Simulation summary

With HSE06 hybrid DFT, we obtain for orthorhombic Ca3SiAs4 (Pnma, no. 62) a calculated least direct gap of 1.74 eV and a calculated band gap with spin-orbit coupling of 1.73 eV.

Experimentally, Fe2O3 (R-3c) has a smallest direct gap of 2.58 eV (corundum, photoelectrochemical spectral response) and a band gap of 2.2 eV (α, pure). Calculations on alpha-ferric oxide with GW (G₀W₀@r2SCAN) yield a calculated least direct gap of 2.35 eV, a calculated band gap with spin-orbit coupling of 2.34 eV, a quasiparticle weight at valence top of 0.71 and a quasiparticle weight at conduction bottom of 0.62.

With HSE06 hybrid DFT, we obtain for monoclinic Sr2AuP (P2_1/m, no. 11) a calculated least direct gap of 1.25 eV, a calculated band gap with spin-orbit coupling of 1.20 eV and a calculated least direct gap with spin-orbit coupling of 1.22 eV.

Calculations on monoclinic CsGeSbTe3 (P2_1/m, no. 11) with HSE06 hybrid DFT yield a calculated least direct gap of 1.32 eV, a calculated band gap with spin-orbit coupling of 0.91 eV and a calculated least direct gap with spin-orbit coupling of 1.14 eV.

Calculations on orthorhombic KNaGa2O4 (C222_1, no. 20) with HSE06 hybrid DFT yield a calculated least direct gap of 4.56 eV, a calculated band gap with spin-orbit coupling of 4.56 eV, a density of 3.75 g/cm³ and an energy above competing phases of 35 meV/atom.

Calculations on monoclinic KNbO(P2O7) (P2_1/c, no. 14) with HSE06 hybrid DFT yield a calculated least direct gap of 5.19 eV and a calculated band gap with spin-orbit coupling of 5.19 eV.

Calculations on triclinic TaTeO5 (P1, no. 1) with HSE06 hybrid DFT yield a calculated least direct gap of 3.47 eV, a calculated band gap with spin-orbit coupling of 3.38 eV and a calculated least direct gap with spin-orbit coupling of 3.38 eV.

Calculations on monoclinic NH4HS2O7 (P2_1/c, no. 14) with HSE06 hybrid DFT yield a calculated least direct gap of 7.60 eV and a calculated band gap with spin-orbit coupling of 7.60 eV.

With HSE06 hybrid DFT, we obtain for triclinic C16H28Cl6MnN4 (P-1, no. 2) a calculated least direct gap of 4.32 eV.

With HSE06 hybrid DFT, we obtain for triclinic C30H24MnN4O8 (P-1, no. 2) a calculated least direct gap of 2.58 eV.

Calculations on rhombohedral GaAl4As5 (R3m, no. 160) with HSE06 hybrid DFT yield a calculated least direct gap of 2.07 eV.

Calculations on trigonal BaUZrO6 (P-31c, no. 163) with HSE06 hybrid DFT yield a calculated least direct gap of 4.13 eV, a calculated band gap with spin-orbit coupling of 3.76 eV and a calculated least direct gap with spin-orbit coupling of 3.78 eV.

Calculations on monoclinic RbZn4(BO3)3 (P2/c, no. 13) with r2SCAN meta-GGA yield a calculated least direct gap of 3.45 eV.

With HSE06 hybrid DFT, we obtain for trigonal SrCa2O3 (P-3m1, no. 164) a calculated least direct gap of 5.31 eV and a calculated band gap with spin-orbit coupling of 4.99 eV.

With r2SCAN0, we obtain for orthorhombic HgSi2O5 (Pbcn, no. 60) a calculated least direct gap of 6.42 eV, a density of 4.80 g/cm³ and an energy above competing phases of 32 meV/atom.

Calculations on monoclinic K2TiH2F8 (P2_1/c, no. 14) with r2SCAN meta-GGA yield a calculated least direct gap of 5.35 eV.

With HSE06 hybrid DFT, we obtain for tetragonal Li2AgPO4 (I-42m, no. 121) a calculated least direct gap of 5.15 eV and a calculated band gap with spin-orbit coupling of 3.89 eV.

As measured, Si (Fd-3m) has a smallest direct gap of 3.45 eV (low temperature). With GLLB-SC, we obtain for diamond cubic Si (Fd-3m) (on the r2SCAN structure) a calculated least direct gap of 3.05 eV.

With HSE06 hybrid DFT, we obtain for tetragonal aluminum oxyfluoride (P4_12_12, no. 92) a calculated least direct gap of 7.12 eV and a calculated band gap with spin-orbit coupling of 7.12 eV.

Calculations on triclinic C14H11ClO2 (P-1, no. 2) with HSE06 hybrid DFT yield a calculated least direct gap of 3.28 eV and a calculated band gap with spin-orbit coupling of 3.27 eV.

With HSE06 hybrid DFT, we obtain for triclinic Ba4Sr2Y3Sb3O18 (P1, no. 1) a calculated least direct gap of 5.66 eV.

Calculations on Y3AsS6 (Cmc21) with HSE06 hybrid DFT yield a calculated least direct gap of 2.53 eV and a calculated band gap with spin-orbit coupling of 2.45 eV.

With r2SCANh, we obtain for LiMg2MnN4 (Pmn21) a calculated least direct gap of 1.89 eV, a density of 2.98 g/cm³ and an energy above competing phases of 308 meV/atom.

With HSE06 hybrid DFT, we obtain for monoclinic Zn4MnS5 (Cm, no. 8) a calculated least direct gap of 3.34 eV.

Calculations on rhombohedral NaCdF3 (R3c, no. 161) with r2SCAN meta-GGA yield a calculated least direct gap of 4.22 eV.

Calculations on rhombohedral Ca4IrO6 (R-3c, no. 167) with GW (G₀W₀@HSE06) yield a calculated least direct gap of 1.96 eV, a distance between the two spins' valence tops of 0.28 eV, a distance between the two spins' conduction bottoms of 3.23 eV, a quasiparticle weight at valence top of 0.77 and a quasiparticle weight at conduction bottom of 0.77.

Calculations on C18H15N5O (P-1) with HSE06 hybrid DFT yield a calculated least direct gap of 3.40 eV and a calculated band gap with spin-orbit coupling of 3.35 eV.

Calculations on trigonal Sr2(BO3)Br (P-3m1, no. 164) with HSE06 hybrid DFT yield a calculated least direct gap of 4.72 eV and a calculated band gap with spin-orbit coupling of 4.72 eV.

As measured, CaMoO4 (tetragonal scheelite, I41/a) has a band gap of 4.5 eV (single crystal, optical absorption). As measured, CaMoO4 (tetragonal, I41/a) has a density of 4.255 g/cm³ (X-ray density). With r2SCAN0, we obtain for powellite (calcium molybdate) (treated as non-magnetic) a calculated least direct gap of 6.15 eV and a density of 4.33 g/cm³.

With HSE06 hybrid DFT, we obtain for orthorhombic Y2HfO5 (Pnma, no. 62) a calculated least direct gap of 5.29 eV and a calculated band gap with spin-orbit coupling of 5.29 eV.

With HSE06 hybrid DFT, we obtain for monoclinic Lu2Hf3N6 (C2/m, no. 12) a calculated least direct gap of 2.01 eV and a calculated band gap with spin-orbit coupling of 1.36 eV.

With r2SCAN+U, we obtain for rhombohedral NaCeIn2I6 (R3, no. 146) a calculated least direct gap of 1.89 eV.